lithium scandium neptunium chloride (Li₂ScNpCl₈) [P2/m, monoclinic] by r2SCAN+rVV10 shifted to the HSE06 gap => theoretical blueshift of the absorption onset from the bandgap 0.24 eV, photon energy at which the direct absorption coefficient reaches 10 μm⁻¹ 2.97 eV, α_dir(589 nm) 0.00 per μm, ideal PCE at 0.5 μm absorber thickness (direct transitions only) 4.6 %
yttrium copper oxide (YCu₃O₆) [C2/m, monoclinic] by r2SCAN => theoretical minimum direct energy gap 0.65 eV
BiYO₂F₂ [P4̄m2, tetragonal] by r2SCAN shifted to the HSE06 gap => static index of refraction (electronic only) 2.04, ε∞ 4.15, index of refraction n for 589 nm light 2.09, birefringence in the long-wavelength limit 0.009, birefringence value (Δn) at λ = 589 nm 0.009, νd 26
fcc Co by r2SCAN+rVV10 => maximum local magnetic moment 1.95 μ_B, volume magnetization μ0M 2.00 T, abs((N_↑ − N_↓)/(N_↑ + N_↓)) at EF 59 %, energy gain of the FM state over the most stable alternative spin configuration 271 meV per magnetic atom [experimental value: saturation magnetisation = 1.759 T (γ); Co (cubic close-packed (fcc), nanocrystalline, Fm-3m): ordered moment = 1.8 μB (film, 21.6 nm, for Co, 300 K, SQUID magnetometry)]
Ta2Te3S [P-1] by r2SCAN+rVV10 => bulk modulus 40 GPa
Nb-Co-Ga-Bi compound Nb₂Co₂GaBi [I4̄2d, tetragonal] by r2SCAN => hull distance 74 meV per atom, energy of cohesion 4.75 eV atom⁻¹, mass per unit volume 9.52 g/cm³, formation energy per atom including spin-orbit coupling -0.153 eV atom⁻¹
Ca-Pd-Sn compound Ca₅Pd₂Sn [I4/mcm, tetragonal] by r2SCAN => total ms (with SOC) 0.42 μB per formula unit
Ca-Au-Bi compound CaAuBi [R3m, rhombohedral] by r2SCAN+rVV10 => unscreened plasma energy of the conduction electrons 2.07 eV, lowest-energy plasmon 11.84 eV, solar absorptivity of the opaque material 53 %, T_vis of a 10 nm film 25 %, width of the photon-energy range with hyperbolic dispersion 0.00 eV, average interband dielectric loss factor ε″ over the 800–2500 nm band 17